Computed values

MgCuF5 (space group C2/c, no. 15), neutral Cu vacancy (V_Cu), Cu-rich growth conditions; r²SCAN; energy of formation: 8.85 eV
indium tantalate (space group Cmcm, no. 63); r²SCAN; incompressibility: 76 GPa [measured: InTaO4 (P2/c): bulk modulus = 179 GPa (powder, X-ray diffraction under pressure)]
GeSiC (space group P3m1, no. 156), under 12 GPa; HSE12s; D(E) averaged from about 0.2 eV below to about 0.2 eV above EF: 0.166 states/eV per atom
Al31Si16BiTe16 (space group P2, no. 3); HSEsol; calculated VBM–CBM gap: 0.93 eV
In5Zr2Mg (space group Pbam, no. 55); r²SCAN; R(450 nm): 55 %; R(550 nm): 57 %; R(633 nm): 53 %; R(650 nm): 52 %
Zn2Co2Ge (space group P-3m1, no. 164), -0.8% [11-20] uniaxial strain; r²SCAN; strain averaged over the two transverse directions: 0.263 %
Ni4TmP2 (space group P4_2/mnm, no. 136); r²SCAN; interband ε2 at 3 eV: 9.7; interband ε2 at 5 eV: 7.6
KNiPO4 (space group R-3); r2SCAN+U shifted to the HSE06 gap; direct optical absorption onset E_onset at 1 μm⁻¹: 5.58 eV; calculated E_onset − Eg: 0.00 eV; direct optical absorption onset E_onset at 10 μm⁻¹: 5.74 eV; direct optical absorption coefficient α at λ = 589 nm: 0.00 per μm; ideal solar cell efficiency for a 0.5 μm thick absorber with direct absorption only: 0.0 %
Cu5Co3Ru2 (space group P-6m2, no. 187), Pt dopant on a Ru site (Pt_Ru), 25% Pt doping; PBEsol (remark: doubtful); net spin magnetic moment per cell: 7.779 Bohr magnetons
C16H13NO7Zn (space group P-1, no. 2); r2SCAN+rVV10; volume: 9.2 Å³/atom
La2SeCl2 (space group R-3m, no. 166); r2SCAN+rVV10; real part ε1 of the complex permittivity for 633 nm light: 1.2; ε″(633 nm): 7.6
AgMg5Sc4 (space group P4/mmm, no. 123); r²SCAN; N(EF): 0.79 per eV per atom
(10-10) Nb4BaO11 surface (space group P6_322, no. 182), terminated by half a layer of Nb2O2 over 2 O and 2 O; r²SCAN; surface energy σ: 0.73 J/m2
Zr3MoN5 (space group Pnma); r²SCAN; volume: 11.7 Å³/atom
amorphous Si0.68La0.26Ti0.06O1.075N0.53; HSE06 (remark: a learned potential made the glass); calculated band gap Eg including band-tail states: 3.563 eV
Cu2LaCaGe4 (space group Amm2, no. 38); r²SCAN; formation energy: -0.56 eV/atom
L10 ZnPd; r2SCAN with the coupling to phonons; Sommerfeld coefficient γ (r2SCAN, SOC-corrected where applicable): 1.13 mJ/(mol K²)
RbBe2MnCl8 (space group P-1); r2SCAN+U+rVV10; volume: 22.4 Å³/atom
ZrO2, Cl migration by the vacancy mechanism, monoclinic, on O's site, paired with a vacancy of O, charge +3; r²SCAN (remark: this method missed its lab check); migration energy barrier Em within the (1 0 0) plane: 1.86 eV
HfZnF6 (space group Fm-3m, no. 225); r²SCAN; incompressibility: 92 GPa
ScAgF5 (space group Immm, no. 71); HSE06; calculated VBM–CBM gap: 2.87 eV
TaMoSe4 (space group Pm), sheet, 1 layer; r2SCAN+D3(BJ); energy of cleavage: 0.49 J/m2
CuAl5Te8 (space group P-42m); r2SCAN+rVV10; energy above hull (E_hull): 8 meV/atom; cohesive energy per atom: 3.55 eV/atom; crystallographic density Dx: 4.80 g/cm³; formation enthalpy with spin-orbit coupling: -0.473 eV/atom
wurtzite AlN (space group P63mc), interstitial Ru; HSE06; 0–0 transition energy for hole capture starting from charge state +1: 3.44 eV; average phonon energy for hole capture in charge state +1: 77 meV; luminescence band width at room temperature for capture of a hole by the defect with charge +1: 0.72 eV
Ti2CoCu (space group P4/mmm); r²SCAN; N(EF): 0.50 per eV per atom
Nb2AcLaO8 (space group I-4, no. 82); r²SCAN; energy above hull (E_hull): 5 meV/atom; cohesive energy per atom: 7.01 eV/atom; crystallographic density Dx: 6.39 g/cm³; formation enthalpy with spin-orbit coupling: -3.419 eV/atom
InNi4Tm (space group F-43m, no. 216); r²SCAN; CIELAB lightness: 76; CIE a*: 4; CIE b*: 4; metric chroma C*ab: 6
Zn2Pt3Mg3 (space group Immm, no. 71), biaxial ε∥ = +0.5%, (001) plane; r²SCAN; volume: 15.2 Å³/atom
silver aluminum telluride, slab cut parallel to the (010) plane, ~9 Å thick ({110} of the parent cubic lattice), outermost Te replaced by S; PBEsol; ionization potential (IP): 5.84 eV
Sc2SbS (space group Pmmn, no. 59); PBEsol; D(E) averaged from about 0.4 eV below to about 0.4 eV above EF: 0.504 states/eV per atom
KSbB2O6 (space group Cc, no. 9); r²SCAN; shear modulus: 34.1 GPa; E: 86.6 GPa; Poisson's ratio: 0.27; crystallographic density Dx: 3.75 g/cm³; bulk modulus −V(∂P/∂V): 55.0 GPa; A^U: 12
Ir3Ge7 (space group Im-3m), (110) surface, ending in IrGe over Ge and, on the other side, ending in Ge over IrGe2; r²SCAN; mean E_surf: 1.25 J/m2; mean tensile surface stress averaged over in-plane directions: 0.8 N/m